Calculated properties

Compound & Space group & Case & Theory & Remark & Result & lab value \\
\hline
VTaB2 & P-6m2 & - & DFT-PBEsol & - & enthalpy of formation 0.05 eV per atom & - \\
Sn3SSe5 & P31m & sheet, 1 layer & DFT (LDA) & - & cleavage energy 0.30 J/m2 & - \\
Fe2O3·H2O & P2/c & - & r2SCAN+U+rVV10 & - & D_calc 4.12 g/cm3; energy relative to the most stable decomposition products 87 meV/atom & FeO(OH) (goethite, Pnma): density 4.3 g/cm³ (specific gravity) \\
Ba3Fe2O8 & C2 & - & DFT (r2SCAN) & - & D_calc 5.37 g/cm3; energy relative to the most stable decomposition products 16 meV/atom; cohesive energy of the solid 5.14 eV per atom & - \\
wurtzite aluminum nitride & P63mc & (0001) in-plane biaxial strain of +1% & GLLB-SC & - & hole eff. mass (directional harmonic avg.) 0.720 m_0 & - \\
KSb2 & C2/m & - & r2SCAN+rVV10 & - & enthalpy of formation -0.39 eV per atom & - \\
Y2NiSi2 & Cmcm & - & DFT (r2SCAN) & - & average volume per atom 19.8 Å3/atom & - \\
EuBeSiO4 & I-4 & - & DFT (r2SCAN) & - & D_calc 4.82 g/cm3; energy relative to the most stable decomposition products 6 meV/atom; cohesive energy of the solid 6.28 eV per atom & - \\
RbAu3Te2 & P-3m1 & - & the Wannier-Mott model (on r2SCAN's masses and permittivity) & - & Wannier-Mott exciton radius 13.7 Å; Wannier-Mott exciton binding energy 0.085 eV & - \\
ordered Sn0.25Si0.75 & R3m & - & PET-OMAD-S (machine-learned potential) & - & bulk elastic modulus 70 GPa & - \\
LuTeI & Pmmn & - & r2SCAN+rVV10 & - & enthalpy of formation -1.54 eV per atom & - \\
α-Zr2N2S & - & (0001) in-plane biaxial strain of +2% & DFT-PBEsol & - & calculated bandgap energy 0.56 eV & Zr2N2S (P63/mmc): optical gap 2.9 eV (film, nanostructure, 99 nm, ellipsometry) \\
TiCoGe & Pnma & - & DFT (r2SCAN) & - & net magnetization 0.28 Bohr magnetons per atom & - \\
TiCoCuAl & P4mm & - & DFT-PBEsol & - & unit-cell edge length a 2.803 Å; unit-cell edge length c 6.441 Å; D_calc 6.477 g/cm3; nearest-neighbor distance averaged over all atoms 2.494 Å & - \\
Cs3ZnH5 & I4/mcm & - & the Bethe-Salpeter equation (on r2SCAN's bands) & - & Bethe-Salpeter binding energy E_b of the first singlet exciton 0.421 eV & - \\
YCo2H6 & Fm-3m & - & DFT-PBEsol & - & enthalpy of formation -0.34 eV per atom & - \\
LiMnRhAs & F-43m & - & DFT (r2SCAN) & - & enthalpy of formation -0.50 eV per atom & - \\
Pb3SnI8 & P2/m & 2D slab, 2L & PET-MAD-S 1.6+D3(BJ) (machine-learned potential) & - & cleavage energy 0.18 J/m2 & - \\
Li2Y2Co15 & R-3m & - & DFT (r2SCAN) & - & largest atomic magnetic moment 1.90 μB; magnetisation μ_0M 1.18 T; magnitude of the spin polarization at the Fermi level 58 %; energy advantage of parallel spin alignment over the best alternative arrangement 161 meV per magnetic atom & - \\
YGeB & I41md & - & a learned potential, quasi-harmonic to first order, on a structure that the potential relaxed and DFT didn't & - & coefficient of linear thermal expansion parallel to c at 300 K (machine learning force field) 5.8 ppm/K & - \\
orthorhombic perovskite lanthanum manganite & - & - & r2SCAN+U & - & D_calc 6.61 g/cm3; energy relative to the most stable decomposition products -35 meV/atom; N(E_F) 0.09 per eV per atom & density 6.84 g/cm³ \\
cesium magnesium fluoride (CsMgF3) & Pm-3m & - & DFT-PBEsol & without LO-TO splitting & highest-frequency Γ mode without LO–TO splitting 309 1/cm & - \\
TlGeI3 & R3m & - & HSE06 with spin-orbit coupling & - & Rashba parameter at the valence band maximum (HSE06) 0.44 eV Å; overall single-axis fraction of the CBM spin texture (HSE06) 50 %; E_g^dir − E_g (HSE06+SOC) 0.02 eV; overall uniaxial spin fraction at the valence band maximum in HSE06 50 %; HSE06 VBM valley splitting 0.000 meV & - \\
strontium indate (SrIn2O4) & Fd-3m & - & hybrid DFT (HSE06) & - & static relative permittivity 9.5 & SrIn2O4 (Pnma): static permittivity 12.3 (polycrystal, 96.5% dense, microwave dielectric measurement) \\
RhTeI & P63mc & - & vdW-DF-cx & - & net magnetization 0.00 Bohr magnetons per atom & - \\
LiNi3AlO5 & Cm & - & DFT (r2SCAN) & - & bulk elastic modulus 191 GPa & - \\
MgAuIn & Pnma & - & DFT (r2SCAN) & - & average volume per atom 20.6 Å3/atom & - \\
CuS2 & R-3m & - & DFT (r2SCAN) & - & enthalpy of formation -0.15 eV per atom & - \\
Pr3HfSb5 & P63/mcm & - & r2SCAN+rVV10 & - & D_calc 8.07 g/cm3; energy relative to the most stable decomposition products 13 meV/atom; N(E_F) 0.36 per eV per atom & - \\
Gd3Mg5Tl4 & P2/m & - & DFT (r2SCAN) & - & net magnetization 0.00 Bohr magnetons per atom & - \\
GeWO4 & Pmmn & - & r2SCAN+D4 & - & net magnetization 0.00 Bohr magnetons per atom & - \\
LiCaTl & P-6m2 & - & DFT (r2SCAN) & - & enthalpy of formation -0.35 eV per atom & - \\